First-principles data

r2SCAN meta-GGA run on LaOF (lanthanum oxyfluoride) [Pnma, #62] finished: formation energy = -4.12 eV atom⁻¹; vs experiment: LaOF (R-3m): formation enthalpy = -1211 kJ/mol (powder, 298 K, oxide melt drop solution calorimetry)